Simulation summary

According to r2SCAN meta-GGA, VB$_2$ (space group I4$_1$/amd) has an intrinsic resistivity at 300 K of 12.5 μΩ cm. As measured, VB2 (P6/mmm) has a resistivity of 16 μΩ cm.

At the DFT (PBEsol) level, Al$_3$P$_2$As (space group P3m1) (under uniaxial strain of -0.75% in the [1$\bar{1}$00] direction) shows a lowest q = 0 optical phonon frequency ν$_{opt}$ (minus sign if imaginary) of 73.48 cm^-1, an average lattice thermal conductivity at 300 K of 44.55 W/(m·K), a lattice thermal conductivity perpendicular to the c axis at 300 K of 50.28 W/(m·K), a lattice contribution to the c-axis thermal conductivity at 300 K of 33.08 W/(m·K) and an average κ$_L$ at 300 K (isotopically pure) of 44.55 W/(m·K).

According to r2SCAN meta-GGA, GaCuCoHf (space group F$\bar{4}$3m) has a first-neighbor distance r(Co–Ga) of 2.64 angstrom, a first-neighbor distance r(Hf–Co) of 2.64 angstrom and a first-neighbor distance r(Hf–Cu) of 2.64 angstrom.

At the HSE06 hybrid DFT level, Ge on Si's site next to Hf on Si's site in β-Si3N4 (space group P63/m) shows an E$_b$ (isolated defects minus complex) for Ge$_\text{Si}^{0}$ + Hf$_\text{Si}^{0}$ ⇌ (Ge$_\text{Si}$-Hf$_\text{Si}$)$^{0}$ of -0.06 eV and an E$_b$ (isolated defects minus complex) for Ge$_\text{Si}^{2-}$ + Hf$_\text{Si}^{0}$ ⇌ (Ge$_\text{Si}$-Hf$_\text{Si}$)$^{2-}$ of 0.66 eV.

At the r2SCAN meta-GGA level, RuSbO4 (space group P21/c) (at 600 K) shows a 50% thermal conductivity accumulation frequency of 101 cm^-1 and a 90% thermal conductivity accumulation frequency of 228 cm^-1.

According to SevenNet-l3i5 (machine-learned potential), CoMnP$_4$ (space group P2/m) has a lowest q = 0 optical phonon frequency ν$_{opt}$ (minus sign if imaginary) of 108.2 cm^-1.

According to PBEsol+D3, AgZn2I5 (space group P1) (at 1.5 GPa) has an average volume per atom of 29.8 Å3/atom.

At the r2SCAN meta-GGA level, Pb2HfSnO6 (space group R3) (remark: without LO-TO splitting) shows a highest-frequency Γ mode without LO–TO splitting of 656 cm^-1.

According to r2SCAN with HSE06 band edges, N on O's site in M-YTaO4 (space group C2/c) (site 8f at 0.24 0.47 0.21, in the growth that favours it most) has a defect formation energy at the valence band maximum (q = +3) of -2.12 eV, a defect formation energy at the valence band maximum (q = +2) of -1.15 eV, a defect formation energy at the valence band maximum (q = 0) of 2.37 eV and a defect formation energy at the valence band maximum (q = -1) of 4.26 eV.

At the r2SCAN+rVV10 level, C$_3$H$_8$N$_{10}$O$_4$ (space group P$\bar{1}$) shows a valence-band separation E$_{v1}$ − E$_{v2}$ of 0.02 eV.

According to r2SCAN meta-GGA, Zn$_3$CoY$_2$ (space group Cm) has a bulk elastic modulus of 71 GPa.

At the MS-PBEl level, GaCdSbSe (space group R3m) (ε$_{biax}$ = -1% in the (0001) plane) shows a strain-induced change in total energy of 1.783 meV atom⁻¹ and an average in-plane stress (tensile positive) of -0.972 GPa.

According to r2SCAN meta-GGA, Bi$_2$Ca$_2$O$_2$S$_3$ (space group C2/m) (calculated at 300 K) has a frequency at 50% cumulative lattice thermal conductivity for 100 nm grains of 58 cm^-1 and a frequency at 90% cumulative lattice thermal conductivity for 100 nm grains of 223 cm^-1.

At the r2SCAN+rVV10 level, Cl$_3$AsF$_6$ (space group P2$_1$/c) shows a density-of-states mass of conduction electrons of 18 m_e, an effective density of states in the conduction band at 300 K of 1.9e+21 cm⁻³, a gap to the next-higher conduction band of 0.00 eV, an effective mass of a hole (m*$_h$) of 20 m_e, a m$_{dh}$* of 13 m_e and an effective valence band density of states (300 K) of 1.1e+21 cm⁻³.

According to r2SCAN+rVV10, Ag$_2$Se (space group P4/nmm) has a mass per unit volume of 8.36 g cm⁻³, an E$_{coh}$ per atom of 3.12 eV atom⁻¹ and an electronic density of states at the Fermi level N(E$_F$) of 0.108 per eV per atom. In the lab, Ag2Se (P212121) shows a cohesive energy of 2.91 eV per atom (heats of formation). In the lab, Ag2Se (orthorhombic, P212121) shows a density of 8.2 g/cm³.

According to rVV10, Sb4S4I3Cl (space group Cm) has a lowest q = 0 optical phonon frequency ν$_{opt}$ (minus sign if imaginary) of 21.99 cm^-1.

According to RS-DDH, Sn$_2$SrS$_3$ (space group C2/m) has a calculated bandgap energy of 1.02 eV.

At the r2SCAN meta-GGA level, InAuZr$_2$ (space group I4/mmm) shows a magnetization M of 0.00 Bohr magnetons per atom.

At the r2SCAN meta-GGA level, Ga$_3$FeV$_{12}$ (space group Pmmm) shows an average partial charge on vanadium by Bader partitioning of 0.41 e, an average partial charge on iron by Bader partitioning of -1.37 e and an average partial charge on gallium by Bader partitioning of -1.18 e.

At the r2SCAN meta-GGA level, the (110) facet of InCu$_4$Gd (space group F$\bar{4}$3m) (outermost layer half a plane of Cu, subsurface GdCu$_2$In) shows a surface energy of 1.51 J/m².

At the r2SCAN meta-GGA level, CuPdCaSi$_2$ (space group I$\bar{4}$m2) shows an average volume per atom of 16.8 Å3/atom.

At the r2SCAN with spin–orbit coupling level, electrons in Ho2Be2SiO7 (space group P-421m) shows a (S²σ/τ)_max at T = 300 K of 3.1 ×10¹⁰ W/(m K² s), a (S²σ/τ)_max at T = 600 K of 8.0 ×10¹⁰ W/(m K² s) and a (S²σ/τ)_max at T = 900 K of 13 ×10¹⁰ W/(m K² s).

According to r2SCAN meta-GGA, E-phase NiTiSi has an opaque-surface solar absorptance α$_{sol}$ of 44 %, a T$_{vis}$ of a 10 nm film of 21 %, a spectral width of the hyperbolic regime of 0.00 eV and a mean imaginary part of the interband dielectric function from 800 to 2500 nm of 41.

At the r2SCAN+rVV10 with HSE06 band edges level, a LuIr$_2$ (110) [Fd$\bar{3}$m] contact on CaTiO$_3$ (100) [Pnma] (remark: this method failed a lab check: a barrier's change between two metals on one substrate) shows a Schottky barrier to the conduction band of 0.33 eV and a Schottky barrier to the valence band of 3.59 eV.

According to r2SCAN+rVV10, PtAuSe4 (space group C2/m) has an average volume per atom of 20.6 Å3/atom.

According to optB88-vdW, Ti$_4$C$_2$SnP (space group P$\bar{6}$m2) has an average volume per atom of 14.0 Å3/atom.

According to r2SCAN meta-GGA, Ba$_2$Ge (space group P$\bar{6}$2m) has a calculated bandgap energy of 0.00 eV.

According to r2SCAN+rVV10, Fr$_3$Sb (space group P6$_3$/mmc) has an optical absorption per unit volume of a small spherical particle in water between 400 and 700 nm of 17 μm²/μm³ and an optical absorption per unit volume of a small spherical particle in water between 700 and 1350 nm of 4.9 μm²/μm³.

According to r2SCAN meta-GGA, SnHf$_3$O$_8$ (space group P2) has a square root of the per-axis mean-square displacement (MSD) of Hf at 0 K of 0.028 angstrom, a square root of the per-axis mean-square displacement (MSD) of Sn at 0 K of 0.029 angstrom and a square root of the per-axis mean-square displacement (MSD) of O at 0 K of 0.053 angstrom.

At the the study of doping limits (r2SCAN, against HSE06's band edges) level, TbS$_2$ (space group P2$_1$/c) shows a p-type doping limit above the VBM of -0.23 eV.

At the HSE06 hybrid DFT level, a vanadium atom occupying a copper lattice site in GaCuTeS (space group Cc) shows a transition level ε(+/0) measured from the VBM of 1.42 eV and a transition level ε(+/0) measured down from the CBM of 0.20 eV.

At the HSE06 hybrid DFT level, FeCuO$_2$ (space group Pnma) shows a largest atom-resolved magnetic moment of 3.74 μ_B, a μ_0M_s of 0.00 T and an energy gain of the FM state over the most stable alternative spin configuration of -244 meV per magnetic atom. Measurements on FeCuO2 (delafosite, R-3m) find an ordered moment of 4.4 μB (for Fe). Measurements on FeCuO2 (delafossite, rhombohedral, R-3m) find a saturation moment per atom of 1.25 μB (powder, in a saturating field, 8 K, pulsed-field magnetization).